DFT results

[r²SCAN] Pt2 Rh1 Ru1 in P4mm: stiffness coefficient c11 = 535 GPa, stiffness coefficient c12 = 140 GPa, stiffness coefficient c13 = 206 GPa, stiffness coefficient c33 = 428 GPa, stiffness coefficient c44 = 129 GPa, stiffness coefficient c66 = 114 GPa
[r²SCAN] Ca2 La1 O6 Sb1 in Pc: stiffness coefficient c11 = 223 GPa, stiffness coefficient c12 = 108 GPa, stiffness coefficient c13 = 85.5 GPa, stiffness coefficient c22 = 228 GPa, stiffness coefficient c23 = 80.8 GPa, stiffness coefficient c33 = 215 GPa
[r²SCAN] Ba1 O5 Sr2 Zr1 in Immm: stiffness coefficient c11 = 239 GPa, stiffness coefficient c12 = 41.1 GPa, stiffness coefficient c13 = 67.5 GPa, stiffness coefficient c22 = 195 GPa, stiffness coefficient c23 = 57.7 GPa, stiffness coefficient c33 = 225 GPa
[r²SCAN] Si4 Y5 in P21/c: stiffness coefficient c11 = 150 GPa, stiffness coefficient c12 = 47.2 GPa, stiffness coefficient c13 = 38.2 GPa, stiffness coefficient c22 = 150 GPa, stiffness coefficient c23 = 40.9 GPa, stiffness coefficient c33 = 148 GPa
[r2SCAN+U and HSE06] Ba1 Mo1 O6 Sb1 in P312: stiffness coefficient c11 = 213 GPa, stiffness coefficient c12 = 116 GPa, stiffness coefficient c13 = 45.7 GPa, stiffness coefficient c33 = 90.4 GPa, stiffness coefficient c44 = 28.7 GPa, stiffness coefficient c15 = -15.8 GPa
[r²SCAN] ZrAgAl2 in P4/mmm: stiffness coefficient c11 = 180 GPa, stiffness coefficient c12 = 83.6 GPa, stiffness coefficient c13 = 79.8 GPa, stiffness coefficient c33 = 169 GPa, stiffness coefficient c44 = 79.8 GPa, stiffness coefficient c66 = 76.8 GPa
[r2SCAN+rVV10] C10H12Nd2O14 in P-1: stiffness coefficient c45 = -1.1 GPa, stiffness coefficient c46 = 0.5 GPa, stiffness coefficient c56 = 2.6 GPa
[r²SCAN] Er1 O6 Ru1 Sr2 in P21/c: stiffness coefficient c44 = 72.2 GPa, stiffness coefficient c55 = 66.1 GPa, stiffness coefficient c66 = 97.6 GPa, stiffness coefficient c15 = -3.0 GPa, stiffness coefficient c25 = 1.7 GPa, stiffness coefficient c35 = -0.5 GPa
[r²SCAN] Sm3TaO7 in Cmcm: stiffness coefficient c44 = 108 GPa, stiffness coefficient c55 = 91.4 GPa, stiffness coefficient c66 = 84.1 GPa
[r²SCAN] Ca1 La5 Sn3 in P63/mcm: stiffness coefficient c11 = 78.8 GPa, stiffness coefficient c12 = 40.9 GPa, stiffness coefficient c13 = 19.1 GPa, stiffness coefficient c33 = 96.3 GPa, stiffness coefficient c44 = 26.1 GPa
[r²SCAN] Hf1 Mn1 Ti4 in C2/m: stiffness coefficient c11 = 239 GPa, stiffness coefficient c12 = 87.9 GPa, stiffness coefficient c13 = 81.2 GPa, stiffness coefficient c22 = 221 GPa, stiffness coefficient c23 = 74.9 GPa, stiffness coefficient c33 = 226 GPa
[r²SCAN] Ge1 La1 Pt2 in Cmcm: stiffness coefficient c11 = 149 GPa, stiffness coefficient c12 = 111 GPa, stiffness coefficient c13 = 89.6 GPa, stiffness coefficient c22 = 183 GPa, stiffness coefficient c23 = 133 GPa, stiffness coefficient c33 = 166 GPa
[r²SCAN] Al1 In2 Mg9 in P4/mmm: stiffness coefficient c11 = 73.1 GPa, stiffness coefficient c12 = 33.3 GPa, stiffness coefficient c13 = 31.7 GPa, stiffness coefficient c33 = 73.6 GPa, stiffness coefficient c44 = 27.0 GPa, stiffness coefficient c66 = 27.5 GPa
[r2SCAN+rVV10] Bi3Se2S2 in C2/m: stiffness coefficient c44 = 8.1 GPa, stiffness coefficient c55 = 17.8 GPa, stiffness coefficient c66 = 4.0 GPa, stiffness coefficient c15 = 2.3 GPa, stiffness coefficient c25 = 7.7 GPa, stiffness coefficient c35 = 9.9 GPa
[r²SCAN] Sr2MgAu3Ge4 in P-4m2: stiffness coefficient c11 = 108 GPa, stiffness coefficient c12 = 40.6 GPa, stiffness coefficient c13 = 63.8 GPa, stiffness coefficient c33 = 116 GPa, stiffness coefficient c44 = 29.7 GPa, stiffness coefficient c66 = 29.1 GPa
[r²SCAN] La2MnIr2 in Immm: stiffness coefficient c44 = 14.8 GPa, stiffness coefficient c55 = 14.2 GPa, stiffness coefficient c66 = 20.5 GPa
[r2SCAN+U] Ag2 Mn3 O14 P4 in P-1: stiffness coefficient c11 = 147 GPa, stiffness coefficient c12 = 80.3 GPa, stiffness coefficient c13 = 76.6 GPa, stiffness coefficient c22 = 167 GPa, stiffness coefficient c23 = 75.0 GPa, stiffness coefficient c33 = 134 GPa
[r²SCAN] As4 Hg1 Mg1 Si2 in I-4: stiffness coefficient c11 = 102 GPa, stiffness coefficient c12 = 49.7 GPa, stiffness coefficient c13 = 53.9 GPa, stiffness coefficient c33 = 86.7 GPa, stiffness coefficient c44 = 45.7 GPa, stiffness coefficient c66 = 42.2 GPa
[r²SCAN] Al1 Ba1 N7 O2 Si5 in P1: stiffness coefficient c45 = 0.5 GPa, stiffness coefficient c46 = -1.9 GPa, stiffness coefficient c56 = -30.5 GPa
[r²SCAN] Mg1 N4 W1 Zn2 in I-42m: stiffness coefficient c11 = 220 GPa, stiffness coefficient c12 = 119 GPa, stiffness coefficient c13 = 123 GPa, stiffness coefficient c33 = 196 GPa, stiffness coefficient c44 = 88.5 GPa, stiffness coefficient c66 = 92.2 GPa
[r²SCAN] BiB2O4F in P32: stiffness coefficient c15 = -7.0 GPa
[r²SCAN] Al2 Ni4 Y3 in C2/m: stiffness coefficient c46 = 9.2 GPa
[r2SCAN+rVV10] C24H22O4 in P-1: stiffness coefficient c11 = 12.8 GPa, stiffness coefficient c12 = 10.0 GPa, stiffness coefficient c13 = 11.6 GPa, stiffness coefficient c22 = 50.0 GPa, stiffness coefficient c23 = 17.9 GPa, stiffness coefficient c33 = 17.8 GPa
[r²SCAN] URu2Si2 in I4/mmm: stiffness coefficient c11 = 277 GPa, stiffness coefficient c12 = 154 GPa, stiffness coefficient c13 = 92.7 GPa, stiffness coefficient c33 = 286 GPa, stiffness coefficient c44 = 87.1 GPa, stiffness coefficient c66 = 137 GPa; vs measured: C11 = 255 GPa (ThCr2Si2-type body-centered tetragonal, ultrasonic sound velocity), C13 = 112.8 GPa (20 K, resonant ultrasound spectroscopy), C33 = 307.4 GPa (20 K, resonant ultrasound spectroscopy), C44 = 97.2 GPa (4.2 K, ultrasonic sound velocity), C66 = 140.6 GPa (20 K, resonant ultrasound spectroscopy)